{"compound": "FeRh2Pt", "space_group": "I-4m2", "method": "r²SCAN", "N(EF) [per eV per atom]": 0.94}
{"compound": "YbCuGe", "space_group": "P63/mmc, No. 194", "method": "r²SCAN", "free-carrier plasma frequency [eV]": 2.98, "rms Fermi velocity ⟨v_F²⟩^(1/2) [×10⁵ m/s]": 1.84, "ρ0 × λ [×10⁻¹⁶ Ω m²]": 14.2, "ωp,min [eV]": 2.04, "max. plasma freq. [eV]": 3.35, "resistivity × MFP along the best axis [×10⁻¹⁶ Ω m²]": 13.1}
{"compound": "HgAlSI", "space_group": "P3m1", "method": "HSE06+D3", "lowest optical-branch frequency at the BZ center (negative for an imaginary mode) [1/cm]": 14.75}
{"compound": "La2Pt4Ga3Sn", "space_group": "P-4m2, No. 115", "method": "r²SCAN", "computed band gap [eV]": 0.00}
{"compound": "GdHI2", "space_group": "P63/mmc", "method": "HSE06 with spin-orbit coupling where it matters, at 300 K", "remark": "without spin-orbit coupling", "electron density-of-states effective mass (HSE06) [m_0]": 3.50}
{"compound": "YUSe4", "space_group": "C2/m, No. 12", "method": "r2SCAN+rVV10", "maximum local spin magnetic moment μ_spin within a sphere [Bohr magnetons]": 1.36}
{"compound": "cubic perovskite SrCoO3", "space_group": "Pm-3m", "method": "r²SCAN", "magnetic polarization J [T]": 0.64, "degree of spin polarisation at the Fermi energy [%]": -62, "lab value": "saturation moment per atom 0.5 μB (cubic perovskite)"}
{"compound": "(NH4)2NaInF6", "space_group": "Fm-3m", "method": "r2SCAN shifted to the HSE06 gap", "long-wavelength refractive index": 1.45, "high-frequency dielectric constant ε∞": 2.09, "refractive index at 589 nm": 1.45, "Abbe number (νd)": 91, "direct absorption edge (α = 1 μm⁻¹) [eV]": 7.89, "computed optical absorption onset relative to Eg [eV]": 0.31}
{"compound": "CrPt6Sn", "space_group": "P4/mmm, No. 123", "method": "r²SCAN", "interband contribution to ε2 at 0.5 eV": 68, "interband contribution to ε2 at 0.75 eV": 38, "interband contribution to ε2 at 1 eV": 30, "interband contribution to ε2 at 1.25 eV": 29, "interband contribution to ε2 at 1.5 eV": 33, "interband contribution to ε2 at 2 eV": 28}
{"compound": "ScPu2Br6", "space_group": "C2/m, No. 12", "method": "r2SCAN+rVV10", "opposite-spin valence band edge below the VBM [eV]": 3.63, "fully spin-polarised energy range at the bottom of the conduction band [eV]": 0.30}
{"compound": "Ta3Te4Se2", "space_group": "C2/m, No. 12", "method": "r2SCAN+rVV10", "per-atom electron population of the occupied Ta(5d) states": 4.1, "mean energy of the filled tantalum 5d states measured from the Fermi level [eV]": -2.81, "per-atom electron population of the occupied Te(5s) states": 1.8, "mean energy of the filled tellurium 5s states measured from the Fermi level [eV]": -11.43, "per-atom electron population of the occupied Te(5p) states": 4.2, "mean energy of the filled tellurium 5p states measured from the Fermi level [eV]": -3.10}
{"compound": "Cs3Ho2Br9", "space_group": "R-3c, No. 167", "method": "r2SCAN and r2SCAN+rVV10", "wavenumber of the highest-lying longitudinal polar phonon [1/cm]": 210}
{"compound": "BaCdAsF", "space_group": "P4/nmm", "method": "HSE06 + spin-orbit coupling", "intrinsic S at T = 900 K (DOS scattering model) [μV K⁻¹]": -765}
{"compound": "La4CrGa12", "space_group": "Im-3m, No. 229", "method": "r²SCAN", "per-atom electron population of the occupied La(5d) states": 2.4, "mean energy of the filled lanthanum 5d states measured from the Fermi level [eV]": -2.41, "per-atom electron population of the occupied La(4f) states": 0.2, "mean energy of the filled lanthanum 4f states measured from the Fermi level [eV]": -1.44, "per-atom electron population of the occupied Cr(3d) states": 4.8, "mean energy of the filled chromium 3d states measured from the Fermi level [eV]": -1.91}
{"compound": "AgCuHgSiS4", "space_group": "I-4", "method": "r²SCAN", "ΔE_hull [meV/atom]": 7, "cohesive energy Ec [eV atom⁻¹]": 3.42, "crystallographic density Dx [g/cm3]": 5.30, "E_form (SOC) [eV atom⁻¹]": -0.454}
{"compound": "Mg3IrW4O16", "space_group": "P2/c, No. 13", "method": "r2SCAN+U", "largest site-resolved magnetic moment [Bohr magnetons]": 0.38, "magnetic polarization J [T]": 0.04, "energy of the lowest non-ferromagnetic order relative to the ferromagnetic state [meV per magnetic atom]": 22.6}
{"compound": "Sc2Se3", "space_group": "C2/m, No. 12", "system": "Se self-interstitial, optimal growth conditions for forming the defect", "method": "r2SCAN with HSE06 band edges", "remark": "further charges may be stable", "energy of formation for net charge 0 with the electron chemical potential at the VBM [eV]": 1.34}
{"compound": "GaCl3", "space_group": "C2/m, No. 12", "method": "PBE0", "computed band gap [eV]": 6.60}
{"compound": "Zr3GeO8", "space_group": "I-42m, No. 121", "system": "N atom occupying an O lattice site, lattice site 8i, frac. coords [0.21, 0.21, 0.41]", "method": "r2SCAN with HSE06 band edges", "remark": "further charges may be stable", "ZPL (e⁻ capture at q = 0) [eV]": 3.94, "relaxation energy E_rel (electron capture, initial charge 0) [eV]": 1.33, "average phonon energy ⟨ħω⟩ for electron trapping at a defect of charge 0 [meV]": 52, "lower bound on the HR factor for electron capture at charge 0": 25.9, "PL peak position for radiative electron capture by the 0 charge state [eV]": 2.61}
{"compound": "BaScOsO6", "space_group": "P312, No. 149", "method": "HSE06", "max. abs. magnetic moment per Os atom (within atomic spheres) [Bohr magnetons]": 0.44}
{"compound": "Nb3Cu2N", "space_group": "P4132, No. 213", "method": "r²SCAN", "minimum Nb–N interatomic distance [angstrom]": 2.15, "minimum Cu–Cu interatomic distance [angstrom]": 2.54}
{"compound": "HgPuH2Cl8", "space_group": "P-1, No. 2", "method": "r2SCAN+rVV10", "E_form [eV atom⁻¹]": -1.27}
{"compound": "YBiO4", "space_group": "C2/c, No. 15", "method": "PBEsol", "remark": "without LO-TO splitting", "maximum zone-center phonon frequency (no LO-TO splitting) [1/cm]": 615}
{"compound": "Y2Ti3B2", "space_group": "P2/c, No. 13", "method": "r²SCAN", "magnetic moment per atom [μB/atom]": 0.02}